Computed values

At the HSE level, K4OBr2 (I4/mmm) shows a calculated smallest direct gap of 2.194 eV. At the GGA-PBEsol level, Fe7Al (Fm-3m) shows a density of states within about 0.2 eV of the Fermi level of 1.360 states/eV per atom, a spin polarisation near the Fermi level of 6.68 % and a largest spin moment on one atom of 2.126 μB. At the r²SCAN+rVV10 level, P63/mmc Sc2O2S(0001) on R-3m RbHoSe2(0001) shows a work of separation of 0.20 J/m², a shortest distance across of 3.09 Å and an interface dipole of 1.24 eV. According to r²SCAN+rVV10 shifted to the HSE06 gap, RbDyS2 (R-3m) has a refractive index at long wavelengths of 2.15, an electronic permittivity of 4.61, a refractive index at 589 nm of 2.24, a birefringence at long wavelengths of 0.085, a birefringence at 589 nm of 0.106 and a Abbe number of 16. According to r²SCAN+rVV10, the (130) surface of HfSe3 (Cmcm) (ending in Se over Se and HfSe, from the bulk band edges) has a surface ionization energy of 5.34 eV. At the r²SCAN level, the (0001) surface of Th3N4 (R-3m) (ending in N over Th, from the bulk band edges) shows a surface ionization energy of 4.42 eV. According to r²SCAN0, KEuPSe4 (P2_1/m) (on the r2SCAN+rVV10 structure) has a calculated band gap of 2.56 eV. Experiment gives it an optical gap of 1.88 eV (at an unstated temperature). According to r²SCAN shifted to the HSE06 gap + spin-orbit coupling, NaCa2AcO4 (I4/mmm) has a refractive index at long wavelengths of 1.84, an electronic permittivity of 3.39, a refractive index at 589 nm of 1.87, a birefringence at long wavelengths of 0.006, a birefringence at 589 nm of 0.007 and a Abbe number of 40. According to r²SCAN, LaCu2GeSi (I4mm) has an elastic constant (C11) of 196 GPa, an elastic constant (C12) of 48.6 GPa, an elastic constant (C13) of 78.4 GPa, an elastic constant (C33) of 163 GPa, an elastic constant (C44) of 80.0 GPa and an elastic constant (C66) of 60.0 GPa. According to HSE, BiTeF (P6_3mc) (-2% biaxial strain in the (0001) plane) has a volume of 28.8 Å³ per atom. At the r²SCAN level, La3Ta2O2N5 (I4/mmm) shows an energy above hull of 24 meV/atom, a cohesive energy of 6.92 eV/atom, a density of 8.55 g/cm³ and a formation energy with spin-orbit coupling of -2.145 eV/atom. According to HSEsol, TiPoO4 (Cmc2_1) has a volume of 12.2 Å³ per atom. According to GGA-PBEsol, MgCd4O5 (I4/m) (+2% biaxial strain in the (100) plane) has a lowest optical phonon at the zone centre (negative if imaginary) of -51.55 cm⁻¹. According to r²SCAN+rVV10, Ba2InNbO6 (P4mm) has a volume of 14.3 Å³ per atom. According to r²SCAN, Na2PtZrO5 (Pnma) has a density of 6.31 g/cm³ and a cohesive energy of 5.08 eV/atom. According to RPBE, a (100)-oriented surface of BaAl4S7 (Pmn2_1) (remark: relaxed again to a volume 10% larger than its try's) has an adsorption energy of N by RPBE of 1.87 eV. According to r²SCAN+rVV10, CuZrF6·4H2O (P2_1/c) has an energy above hull of 8 meV/atom, a cohesive energy of 4.23 eV/atom and a density of 2.90 g/cm³. At the r²SCAN level, Ca2Zn3Al6 (P-62m) shows a mean Bader charge (Ca) of 1.38 e, a mean Bader charge (Zn) of -1.82 e and a mean Bader charge (Al) of 0.45 e. According to r²SCAN, CaAuSi (Pnma) has a states at the Fermi level of 0.39 per eV per atom. At the r²SCAN+rVV10 level, ZnIn2TeS3 (P2/m) (at 600 K) shows a frequency below which heat is carried (50%) of 35 cm-1 and a frequency below which heat is carried (90%) of 75 cm-1. At the MACE-MPA-0 (machine-learned potential) level, Zr2CoRh (P4/mmm) shows a lowest optical phonon at the zone centre (negative if imaginary) of 86.36 cm⁻¹. At the r²SCAN+U+rVV10 level, CuAs2F8 (C2/m) shows a volume of 15.0 Å³ per atom. At the PET-OMat-S (machine-learned potential) level, PbCdSn2Se4 (C2/m) (+1.5% biaxial strain in the (010) plane) shows a lowest optical phonon at the zone centre (negative if imaginary) of -37.78 cm⁻¹. According to r²SCAN, Ra3Y2O5Cl2 (I4/mmm) has a nearest neighbours (Y–O) of 2.13 Å, a nearest neighbours (Ra–O) of 2.81 Å and a nearest neighbours (Y–Cl) of 3.05 Å.